PET-OMAD-S (machine-learned potential) gives hexagonal RuRh in P6̄m2 a S_298.15 of 57.06 J/(mol K).
r2SCAN meta-GGA gives monoclinic Mg₈IrBi₂ in C2/m a convex hull distance ΔE_hull of 88 meV per atom, a cohesive energy of the solid of 2.51 eV atom⁻¹, a density of states at the Fermi level of 0.33 per eV per atom, an unenhanced Sommerfeld coefficient γ of 8.6 mJ/(mol K²), a ρ of 5.34 g/cm^3 and a formation energy per atom including spin-orbit coupling of -0.183 eV atom⁻¹.
r2SCAN meta-GGA gives monoclinic CrTi₄Se₈ in C2/m a convex hull distance ΔE_hull of 0.0 meV per atom, a cohesive energy of the solid of 4.52 eV atom⁻¹, a density of states at the Fermi level of 0.37 per eV per atom, an unenhanced Sommerfeld coefficient γ of 11.3 mJ/(mol K²) and a ρ of 5.31 g/cm^3.
r2SCAN meta-GGA predicts that tetragonal Zr₅Zn₄Al in P4/mmm has a convex hull distance ΔE_hull of 39 meV per atom, a cohesive energy of the solid of 4.13 eV atom⁻¹, a density of states at the Fermi level of 0.44 per eV per atom, an unenhanced Sommerfeld coefficient γ of 10.3 mJ/(mol K²) and a ρ of 6.67 g/cm^3.
r2SCAN meta-GGA gives monoclinic Ba₆PtAg₂ in P2₁/c a convex hull distance ΔE_hull of 16 meV per atom, a cohesive energy of the solid of 2.99 eV atom⁻¹, a density of states at the Fermi level of 0.77 per eV per atom, an unenhanced Sommerfeld coefficient γ of 16.29 mJ/(mol K²), a ρ of 4.97 g/cm^3 and a formation energy per atom including spin-orbit coupling of -0.345 eV atom⁻¹.
r2SCAN meta-GGA predicts that cubic CuBeCr₄S₈ in F4̄3m has a convex hull distance ΔE_hull of 13 meV per atom, a cohesive energy of the solid of 4.22 eV atom⁻¹, a density of states at the Fermi level of 0.45 per eV per atom, an unenhanced Sommerfeld coefficient γ of 14.8 mJ/(mol K²) and a ρ of 3.82 g/cm^3.
r2SCAN meta-GGA gives Sc2Co in I4/mcm a convex hull distance ΔE_hull of 63 meV per atom, a density of states at the Fermi level of 0.97 per eV per atom, an unenhanced Sommerfeld coefficient γ of 6.90 mJ/(mol K²) and a ρ of 4.40 g/cm^3.
r2SCAN meta-GGA predicts that trigonal Y₂Pt₄InAl in P3̄m1 has a convex hull distance ΔE_hull of 42 meV per atom, a cohesive energy of the solid of 5.77 eV atom⁻¹, a density of states at the Fermi level of 0.50 per eV per atom, an unenhanced Sommerfeld coefficient γ of 9.36 mJ/(mol K²), a ρ of 11.74 g/cm^3 and a formation energy per atom including spin-orbit coupling of -1.116 eV atom⁻¹.
r2SCAN meta-GGA predicts that orthorhombic Ba₂RhPtSn₄ in Amm2 has a convex hull distance ΔE_hull of 3 meV per atom, a cohesive energy of the solid of 4.29 eV atom⁻¹, a density of states at the Fermi level of 0.41 per eV per atom, an unenhanced Sommerfeld coefficient γ of 7.76 mJ/(mol K²), a ρ of 8.00 g/cm^3 and a formation energy per atom including spin-orbit coupling of -0.753 eV atom⁻¹.
PBEsol+DMFT predicts that monoclinic PdPtSe₄ in P2₁/c (superlattice with a 1 + 1 repeat) has an electronic heat capacity coefficient of 6.012 mJ/(mol K²).
PBEsol+DMFT predicts that rhombohedral Ta₂Cr₃Ru in R3̄m has an electronic heat capacity coefficient of 26.838 mJ/(mol K²).
r²SCAN+rVV10 gives monoclinic Ag₂MnP₂S₆ in C2/c a CV at 50 K of 73 J/(mol K), a CV at 100 K of 140 J/(mol K), a CV at 200 K of 210 J/(mol K), a CV at 298 K of 239 J/(mol K), a CV at 600 K of 264 J/(mol K) and a CV at 1000 K of 271 J/(mol K).
r2SCAN meta-GGA gives orthorhombic CaTe₂O₅ in Pbcn a CV at 50 K of 41.6 J/(mol K), a CV at 100 K of 83.2 J/(mol K), a CV at 200 K of 132.0 J/(mol K), a CV at 298 K of 157.6 J/(mol K), a CV at 600 K of 185.6 J/(mol K) and a CV at 1000 K of 194.4 J/(mol K).
r2SCAN meta-GGA gives monoclinic Zr₃PdGa₃ in C2/m a convex hull distance ΔE_hull of 33 meV per atom, a cohesive energy of the solid of 4.97 eV atom⁻¹, a density of states at the Fermi level of 0.56 per eV per atom, an unenhanced Sommerfeld coefficient γ of 9.17 mJ/(mol K²) and a ρ of 7.54 g/cm^3.
PBEsol+DMFT predicts that monoclinic TaV₂N (0 1 0) in C2/m (film thickness 6.5 Å) has an electronic heat capacity coefficient of 9.396 mJ/(mol K²).
r2SCAN meta-GGA gives rhombohedral MgIn(BO₃)₂ in R3̄ a convex hull distance ΔE_hull of 119 meV per atom, a cohesive energy of the solid of 5.66 eV atom⁻¹, a density of states at the Fermi level of 0.31 per eV per atom, an unenhanced Sommerfeld coefficient γ of 7.2 mJ/(mol K²) and a ρ of 4.24 g/cm^3.
r2SCAN meta-GGA gives YFe4Sb12 in Im-3 a convex hull distance ΔE_hull of 88 meV per atom, a cohesive energy of the solid of 3.21 eV atom⁻¹, a density of states at the Fermi level of 0.22 per eV per atom, an unenhanced Sommerfeld coefficient γ of 8.8 mJ/(mol K²), a ρ of 7.65 g/cm^3 and a formation energy per atom including spin-orbit coupling of -0.074 eV atom⁻¹.
r²SCAN+rVV10 predicts that Ba5Bi2O2 in P4/mmm has a CV at 50 K of 125.1 J/(mol K), a CV at 100 K of 178.2 J/(mol K), a CV at 200 K of 208.8 J/(mol K), a CV at 298 K of 216.9 J/(mol K), a CV at 600 K of 222.3 J/(mol K) and a CV at 1000 K of 224.1 J/(mol K).
r2SCAN meta-GGA predicts that tetragonal BaAl₃Ge in I4mm has a convex hull distance ΔE_hull of 62 meV per atom, a cohesive energy of the solid of 3.66 eV atom⁻¹, a density of states at the Fermi level of 0.42 per eV per atom, an unenhanced Sommerfeld coefficient γ of 4.95 mJ/(mol K²) and a ρ of 4.19 g/cm^3.
PBEsol+DMFT predicts that trigonal Zr₃TiBi₄ in P3m1 has an electronic heat capacity coefficient of 11.776 mJ/(mol K²).
r2SCAN meta-GGA gives monoclinic PdCu₄Ge in C2/m a convex hull distance ΔE_hull of 60 meV per atom, a cohesive energy of the solid of 4.01 eV atom⁻¹, a density of states at the Fermi level of 0.34 per eV per atom, an unenhanced Sommerfeld coefficient γ of 4.80 mJ/(mol K²) and a ρ of 9.48 g/cm^3.
In the lab, PdTe (P63/mmc) shows a Sommerfeld coefficient of 6.3 mJ/(mol K²) (below 10 K, from the heat capacity, on a polycrystal). PBEsol+DMFT predicts that kotulskite (PdTe) ((0001) biaxial strain, ε = -0.5%) has an electronic heat capacity coefficient of 2.722 mJ/(mol K²).
r2SCAN meta-GGA gives hexagonal YPdZn in P6̄2m a convex hull distance ΔE_hull of 13 meV per atom, a cohesive energy of the solid of 3.99 eV atom⁻¹, a density of states at the Fermi level of 0.73 per eV per atom, an unenhanced Sommerfeld coefficient γ of 5.19 mJ/(mol K²) and a ρ of 7.40 g/cm^3.
r2SCAN meta-GGA gives FeNi9Sn2 in P4/mmm a convex hull distance ΔE_hull of 19 meV per atom, a cohesive energy of the solid of 4.54 eV atom⁻¹, a density of states at the Fermi level of 0.43 per eV per atom, an unenhanced Sommerfeld coefficient γ of 12.2 mJ/(mol K²), a ρ of 9.47 g/cm^3 and a formation energy per atom including spin-orbit coupling of -0.114 eV atom⁻¹.